1. I$_8$SrTl$_2$ [#12]: r²SCAN+rVV10 volume 47 Å³/atom
2. MoCo2Al [Fm-3m]: EAM (force field) volume 14 Å³/atom
3. Cl$_6$LiOs [#2]: PET-OMat-S (machine-learned potential) volume 24 Å³/atom
4. MgCdZn2Se4 [Amm2]: DFT (PBEsol) volume 25 Å³/atom
5. AsTaTe [#71]: r²SCAN+rVV10 volume 21 Å³/atom
6. PbTa2O6 [C2/m]: hybrid DFT (HSE06) volume 15 Å³/atom
7. As$_2$BK$_3$ [#15]: WC volume 30 Å³/atom
8. Li$_4$O$_5$Te [#2]: DFT (r2SCAN) volume 9 Å³/atom; vs measured: volume 9.12 Å³/atom (diffraction)
9. GeS$_3$Sn [#14]: HSEsol volume 25 Å³/atom; vs measured: volume 24.47 Å³/atom (diffraction)
10. KTl2InF6 [I4/m]: DFT (r2SCAN) volume 18 Å³/atom
11. Mg6Se5S [P-62m]: r²SCAN+D4 volume 20 Å³/atom
12. Ir$_{12}$TaTi$_3$ [#123]: DFT (r2SCAN) volume 14 Å³/atom
13. NaNd2RuO6 [P21/c]: DFT (r2SCAN) volume 13 Å³/atom; vs measured: volume 12.79 Å³/atom (diffraction)
14. Au$_2$PtZn [#123]: rMS-RPBEl volume 16 Å³/atom
15. Ag$_2$GeMgS$_4$ [#111]: DFT (PBEsol) volume 22 Å³/atom
16. Ba$_{20}$O$_{39}$Ta$_8$ [#5]: DFT (r2SCAN) volume 17 Å³/atom